We ran PBEsol on CuAgZnSiSe4 (I-4, No. 82) and found that its lowest zone-centre optic mode frequency (negative when imaginary) is 44.42 cm^-1.
When rock-salt cadmium monosulfide (Fm-3m, No. 225) (+1.5% uniaxial deformation along [001]) is calculated with PET-OMAD-S (machine-learned potential), the cell volume per atom is 19.9 A^3/atom. Experimentally, unstrained CdS (F-43m) has a volume of 24.81 Å³/atom (diffraction).
When Mo2Se3S (P3m1, No. 156) is calculated with r2SCAN, the per-axis u_rms of S at T = 0 K is 4.5 pm, the per-axis u_rms of S at T = 300 K is 7.6 pm, the per-axis u_rms of Se at T = 0 K is 3.7 pm, the per-axis u_rms of Se at T = 300 K is 7.5 pm, the per-axis u_rms of Mo at T = 0 K is 3.2 pm and the per-axis u_rms of Mo at T = 300 K is 6.6 pm.
When CaIrSi (P4/nmm, No. 129) is calculated with r2SCAN, the λ at the reflectance dip is 390 nm and the reflectance at the dip is 30 %.
We ran SOGGA on TlI (thallium monoiodide) (Fm-3m, No. 225) (at the lattice parameters of TlAt) and found that its orientationally averaged electronic relative permittivity εr,∞ is 6.398, its static refractive index n(0) averaged over directions is 2.530 and its ne − no is 0.000. Experiment gives unstrained TlI (Cmcm) an electronic permittivity of 7.7 (square of refractive index, labelled sodium D line). Experiment gives unstrained TlI (β) a refractive index of 2.78 (at 750 nm).
We ran HSE06 on C14H10Cl2O2 (P-1, No. 2) and found that its calculated band gap is 4.49 eV.
We ran r2SCAN+D3 on tistarite (dititanium trioxide) and found that its spin magnetic moment of Ti is 0.00 Bohr magnetons.
When Cs7SbH2Br2 (Imm2, No. 44) is calculated with r2SCAN+rVV10, the electron effective mass m* is 0.46 mₑ.
When Sr5Bi2O2 (P4/mmm) is calculated with r2SCAN+rVV10, the calculated band gap is 0.96 eV.
We ran r2SCAN on BaIrZn2 (Cmcm) and found that its density of states at the Fermi level is 0.66 per eV per atom.
We ran r2SCAN+U shifted to the HSE06 gap on ZnMnTa2O8 (C2, No. 5) and found that its direct-transition absorption onset at α = 1 × 10⁴ cm⁻¹ is 3.20 eV, its calculated absorption onset energy minus bandgap is 0.10 eV, its direct-transition absorption onset at α = 10 × 10⁴ cm⁻¹ is 3.64 eV, its coefficient of direct absorption for 589 nm light is 0.00 per μm and its ideal PCE at 0.5 μm absorber thickness (direct transitions only) is 2.8 %.
We ran HSE06 on Tl2PtBr2Cl4 (I4/mmm, No. 139) and found that its calculated band gap is 2.08 eV.
When LaFeRhP2 (I-4m2) is calculated with r2SCAN, the shear modulus G is 39.7 GPa, the Young's modulus is 105 GPa, the Poisson coefficient is 0.33, the calculated density is 6.87 g/cm3, the modulus of hydrostatic compression is 95.8 GPa and the universal anisotropy index A^U is 1.3.
We ran r2SCAN+U+rVV10 on RbLiMoCl6 (C2) and found that its spin splitting between the valence band edges is 0.72 eV and its conduction band edge splitting ΔEc between spin channels is 1.18 eV.
When LaCrO3 (lanthanum orthochromite) (Imma, No. 74) is calculated with r2SCAN+U, the calculated density is 6.75 g/cm3. Experimentally, LaCrO3 (perovskite, Pnma) has a density of 6.74 g/cm³.
When In5C3P (P63mc) is calculated with r2SCAN, the power reflection coefficient at 589 nm is 38.98 %, the refractive index at a wavelength of 589 nm is 3.917, the extinction coefficient k at 589 nm is 1.225, the refractive index at a wavelength of 193 nm is 1.556 and the extinction coefficient k at 193 nm is 2.280.